Simulation summary

Q: What does r2SCAN+SOC give for orthorhombic V5Tl in Cmmm?
A: The average volume per atom is 14.6 Å3/atom.

Q: What does mBEEF give for LiScSSe in P3m1?
A: The average volume per atom is 20.9 Å3/atom.

Q: What does MACE-MPA-0 (machine-learned potential) give for Hf2CoAl3 in P63/mmc?
A: The average volume per atom is 16.2 Å3/atom.

Task: estimate the r2SCAN+rVV10 result for orthorhombic Si2S3 in Pnma.
Answer: average volume per atom 19.6 Å3/atom

Q: What does OFR2 give for A15 Nb3In?
A: The average volume per atom is 18.3 Å3/atom.
Experimentally, it has a volume of 18.64 Å³/atom (diffraction).

Q: What does rVV10 give for monoclinic Nb2SnS6 in C2/m?
A: The average volume per atom is 21.9 Å3/atom.

Q: What does r²SCAN give for tetragonal La2MgIr2 in P4/mbm?
A: The average volume per atom is 23.6 Å3/atom.

Q: What does PET-MAD-S 1.6 (machine-learned potential) give for monoclinic Zn3Sn3Se2Te4 in C2/m (remark: doubtful: it relaxed to a cell whose proportions differ from the given one's by over 8%)?
A: The average volume per atom is 27.6 Å3/atom.